Simulation summary

Within AM05, CrPt3 (space group I4/mmm) (magnetic moments in a 90° spiral) is found to have a density of states within about 0.4 eV of the Fermi level of 1.097 states/eV per atom, a largest spin moment on one atom of 2.258 μB and an energy relative to the parallel start of -36.13 meV per Cr atom. Measurements on CrPt3 (Pm-3m) find an ordered moment of 2.88 μB (for Cr, polarized neutron diffraction).